Computed values

Q: What does r2SCAN+rVV10 give for HgNaSb [P6_3mc, no. 186]?
A: The plasma frequency is 0.84 eV, the rms Fermi velocity is 4.20 ×10⁵ m/s, the resistivity times mean free path is 349 ×10⁻¹⁶ Ω m², the lowest plasma frequency is 0.63 eV, the highest plasma frequency is 0.93 eV and the resistivity times mean free path along best axis is 330 ×10⁻¹⁶ Ω m².

Task: estimate the hybrid DFT (HSE06) result for Zn6TiO8 [Fm-3m].
Answer: volume 10.5 Å³/atom

Task: estimate the DFT (r2SCAN) result for Sn4InIr3Ba2 [P-4m2, no. 115].
Answer: electrons per atom (filled shells, In 5p) 2.2, band centre from the Fermi level (filled shells, In 5p) -3.76 eV, electrons per atom (filled shells, Sn 5s) 1.4, band centre from the Fermi level (filled shells, Sn 5s) -7.63 eV, electrons per atom (filled shells, Sn 5p) 2.8 and band centre from the Fermi level (filled shells, Sn 5p) -3.07 eV

Task: estimate the r2SCAN with HSE06 band edges result for the V(O) defect in OI-HfO2 (site 8c at 0.0 0.02 0.74) (remark: further charges may be stable).
Answer: unpaired electrons (charge +2) 0.00, unpaired electrons (charge +1) 1, unpaired electrons (charge 0) 0.00, unpaired electrons (charge -1) 1 and unpaired electrons (charge -2) 0.00

Q: What does r2SCAN+rVV10 give for C6H8Cl4N4Pt [C2/c, no. 15]?
A: The theoretical least direct gap with spin-orbit coupling is 2.43 eV.

Q: What does DFT (r2SCAN) give for filled skutterudite Ru4CaP12?
A: The mean Bader basin volume (Ca) is 12.9 Å³, the mean Bader basin volume (Ru) is 15.4 Å³ and the mean Bader basin volume (P) is 15.6 Å³.

Task: estimate the DFT (r2SCAN) result for Sn4PtNi3La2 [P-4m2, no. 115].
Answer: resistivity times mean free path along worst axis 18.3 ×10⁻¹⁶ Ω m²

Task: estimate the hybrid DFT (HSE06) result for O 1s in Ca5Ge3O11 [P-1, no. 2].
Answer: binding energy from the valence band top 526.93 eV

Task: estimate the r2SCAN with HSE06 band edges result for the Pb(Ti) defect in pre-perovskite TiPbO3 (in the growth that favours it most) (remark: further charges may be stable).
Answer: formation energy with Fermi level at valence band top (charge 0) 1.23 eV, formation energy with Fermi level at valence band top (charge -1) 3.60 eV and formation energy with Fermi level at valence band top (charge -2) 5.70 eV

Q: What does r2SCAN+U give for CrP2O7 [C2/c, no. 15]?
A: The other spins edge below the valence band top is 0.44 eV and the other spins edge above the conduction band bottom is 2.20 eV.

Q: What does r2SCAN + spin-orbit coupling give for hole transport in CaSr2Se3 [P-3m1, no. 164]?
A: The Seebeck coefficient at 900 K (doping 1e+18 per cm³) is 646 μV/K, the Seebeck coefficient at 900 K (doping 1e+19 per cm³) is 448 μV/K, the Seebeck coefficient at 900 K (doping 1e+20 per cm³) is 255 μV/K and the Seebeck coefficient at 900 K (doping 1e+21 per cm³) is 100 μV/K.

Task: estimate the hybrid DFT (HSE06) result for CuZr2As4 [P-4m2, no. 115] (-0.75% biaxial strain in the (001) plane).
Answer: theoretical band gap 0.00 eV

Task: estimate the DFT (r2SCAN) result for Cu2Ni2La3Si4 [Immm, no. 71].
Answer: volume 18.9 Å³/atom

Task: estimate the DFT (r2SCAN) result for InPtLa2 [Cmcm, no. 63].
Answer: field gradient Vzz (La) -4.88 ×10²¹ V/m², field gradient's asymmetry (La) 0.73, quadrupole coupling size (La) 24.3 MHz, highest NQR line (La) 4.91 MHz, field gradient Vzz (In) -11.9 ×10²¹ V/m² and field gradient's asymmetry (In) 0.42

Task: estimate the DFT (PBEsol) result for stibnite Sb2S3 [Pnma, no. 62].
Answer: formation energy -0.29 eV/atom
As measured, Sb2S3 (Pnma) has a formation enthalpy of -36 kcal/mol (298 K).

Task: estimate the r2SCAN+U result for MgMnO(PO4) [Cc].
Answer: rms displacement at 298 K (P, a) 0.068 Å, rms displacement at 298 K (P, b) 0.065 Å, rms displacement at 298 K (P, c) 0.070 Å, rms displacement at 298 K (O, a) 0.089 Å, rms displacement at 298 K (O, b) 0.086 Å and rms displacement at 298 K (O, c) 0.092 Å

Task: estimate the DFT (PBEsol) result for PdYP [P6_3/mmc, no. 194] (+3% biaxial strain in the (0001) plane).
Answer: lowest optical phonon at the zone centre (negative if imaginary) -52.03 cm⁻¹

Q: What does r2SCAN+rVV10, with independent particles give for In2PrLi [Fm-3m, no. 225]?
A: The film's extinction coefficient k at 193 nm is 1.47, the film's refractive index n at 193 nm is 0.95 and the thickness for an optical density of 3 at 193 nm is 77 nm.

Task: estimate the DFT (PBEsol) result for Sn2Co4Ru3 [P-3m1, no. 164] (remark: not the ground state).
Answer: net magnetic moment 0.33 μB/atom

Task: estimate the PBEsol+SOC result for L10 CoPt [P4/mmm].
Answer: net magnetic moment 1.09 μB/atom
Experimentally, CoPt (P4/mmm) has a net moment of 1.2 μB/atom.

Q: What does DFT (PBEsol) give for Ga2As2Se3Te3 [P2/m, no. 10] (-0.5% uniaxial strain along [010])?
A: The theoretical band gap is 0.00 eV.

Q: What does hybrid DFT (HSE06) give for C-type InP3O9?
A: The theoretical band gap is 6.65 eV.
Measurements on InP3O9 (phase not stated) find a band gap of 5.6 eV.

Q: What does r2SCAN+rVV10 give for PuCuSrSe3 [Cmcm, no. 63]?
A: The effective density of valence states at 300 K is 1.7e+19 per cm³, the distance to the next valence band of its spin is 0.27 eV and the distance to the valence top of the other spin is 0.93 eV.

Task: estimate the r2SCANh result for CuHgSe2O6 [P2_1/c, no. 14] (on the r2SCAN structure).
Answer: theoretical least direct gap 3.18 eV

Q: What does DFT (r2SCAN) give for Ca2PtSi [P21/m]?
A: The net magnetic moment is 0.00 μB/atom.

Q: What does r2SCAN+rVV10 give for the (100) PdSiSe3 surface [C2/m, no. 12] (top layer Se, then Se and Pd, from the bulk band edges)?
A: The surface ionization energy is 5.75 eV.

Task: estimate the r2SCAN+rVV10 result for InNa2Cs3I6 [C2/m, no. 12].
Answer: mean Bader basin volume (Cs) 41.2 Å³, mean Bader basin volume (Na) 11.1 Å³, mean Bader basin volume (In) 33.3 Å³ and mean Bader basin volume (I) 58.9 Å³

Task: estimate the DFT (r2SCAN) result for TiMn2Ga4 [I4/mmm].
Answer: states at the Fermi level 0.44 per eV per atom

Task: estimate the DFT (PBE) result for chalcopyrite GaCuSe2 [I-42d, no. 122].
Answer: isotropic shear modulus 28.8 GPa, isotropic Young's modulus 74.5 GPa, isotropic Poisson's ratio 0.294, elastic constant C11 84.4 GPa, elastic constant C12 48.0 GPa and elastic constant C13 48.1 GPa

Task: estimate the r2SCAN + spin-orbit coupling result for TiAlLa3S7 [P6_3, no. 173].
Answer: magnetic anisotropy constant 0.068 MJ/m³, magnetic anisotropy energy 0.12 meV per magnetic atom and spin magnetisation 0.08 T

Task: estimate the DFT (r2SCAN) result for Sn2PdIrLa [P4/nmm, no. 129].
Answer: reflectance (450 nm) 40 %, reflectance (550 nm) 43 %, reflectance (633 nm) 49 % and reflectance (650 nm) 52 %

Q: What does DFT (r2SCAN) give for Pu3AlRb2O12 [R-3m, no. 166]?
A: The magnetisation is 0.20 T.